Computed values

| Formula | Space group | measured | Method | Remark | Bulk elastic modulus [GPa] |
|---|---|---|---|---|---|
| N4TeZn3 | I-42m, No. 121 | - | HISS | - | 163 |
| Co2LaZn3 | Pmma, No. 51 | - | r²SCAN | - | 87 |
| MgPt2Ta | P4/mmm, No. 123 | - | GGA-PBEsol | - | 176 |
| BiCuK2 | Cmcm, No. 63 | - | HSE | - | 17 |
| K2PtS2 | Immm, No. 71 | - | r²SCAN | - | 40 |
| Ni6Si6Y | P-4b2, No. 117 | - | r²SCAN | - | 183 |
| Co2O7Y2 | Fd-3m, No. 227 | - | r2SCAN+U | - | 200 |
| Ga4Pd3Pt | R3, No. 146 | - | r²SCAN | - | 157 |
| Au3Ba4Ga | Pmm2, No. 25 | - | r²SCAN | - | 30 |
| CuCd2GaSe4 | I-42m | - | r²SCAN | - | 59 |
| Nd2Ti3O8Cl2 | Pbcn | - | r2SCAN+rVV10 | - | 99 |
| In6Li2Na | Immm, No. 71 | - | r²SCAN | - | 36 |
| CuTi2Zn3 | Pmm2, No. 25 | - | r²SCAN | - | 121 |
| AlRhZr | Pnma, No. 62 | - | r²SCAN | - | 154 |
| As3AuSiTh5 | Imm2, No. 44 | - | r2SCAN+rVV10 | - | 102 |
| AgInTe3Zn | Cm, No. 8 | - | r2SCAN+rVV10 | - | 47 |
| BaHfO6ScSr | F-43m, No. 216 | - | r²SCAN | - | 146 |
| full-Heusler Fe2SiTi | - | - | r²SCAN | - | 251 |
| rhombohedral FHoO | - | - | r²SCAN | - | 157 |
| alpha-Gd | - | bulk modulus 38.32 GPa (hcp, 293 K) | HSE | - | 38 |
| itsiite (B2Ba2CaO14Si4) | - | - | r²SCAN | - | 94 |
| Al3RuZr2 | R-3m, No. 166 | - | HSE | - | 148 |
| AsIrO6Zn | P-31c, No. 163 | - | r²SCAN | - | 161 |
| CInTi2 MAX phase | - | bulk modulus 148 GPa (MAX phase) | rev-vdW-DF2 | - | 134 |
| Au4Ga2Y3 | C2/m, No. 12 | - | r²SCAN | - | 100 |
| spinel Cr2NiO4 | Fd-3m, No. 227 | Cr2NiO4 (I41/amd): bulk modulus 183 GPa (powder, 300 K, synchrotron XRD in helium-loaded diamond-anvil cell) | MS2, Reuss's bound, as under hydrostatic pressure | - | 176 |
| KLi2P | R-3m | - | GGA-PBEsol | - | 24 |
| CrF2MgO8P2V | P-1, No. 2 | - | r2SCAN+U | - | 105 |
| Al3H3Mn2O14Si3 | P2_1/m, No. 11 | - | revPBE+D3 | D3 may have made this false | 137 |
| AlCCl4CuO | P-1, No. 2 | - | r2SCAN+rVV10 | - | 12 |
| Al4Ba3O9 | P-1, No. 2 | - | r²SCAN | - | 84 |
| InZr8 | Cmcm, No. 63 | - | r2SCAN+rVV10 | - | 98 |